At the PET-MAD, quasi-harmonic to first order, at constant pressure (on a structure that the potential relaxed and DFT didn't) level, InVMoO7 [R3, #146] shows a heat capacity at constant pressure at 300 K by a learned potential of 186 J/(mol K). According to DFT-PBEsol, wurtzite InSb [P63mc] (started as Cmc21) has a frequency of the lowest Γ-point optical mode (negative values denote imaginary frequencies) of 28.50 cm-1, a coefficient of linear expansion at room temperature averaged over the three principal axes of 4.773 ppm/K, a linear thermal expansivity normal to the c-axis at room temperature of 4.359 ppm/K, a linear thermal expansion coefficient parallel to the c axis at room temperature of 5.600 ppm/K, an average Grüneisen parameter at room temperature of 0.525 and a heat capacity C_p at room temperature of 48.48 J/(mol K). As measured, InSb (F-43m) has a linear thermal expansion coefficient of 4.9 10⁻⁶/K (293 to 333 K), a linear thermal expansion coefficient of 5.37 10⁻⁶/K (295 K), a Grüneisen parameter of 0.56 (high-temperature value, thermal expansion) and a heat capacity of 49.5 J/(mol K) (298.15 K). As measured, InSb (sphalerite, F-43m) has a linear thermal expansion coefficient of 4.7 10⁻⁶/K (300 K).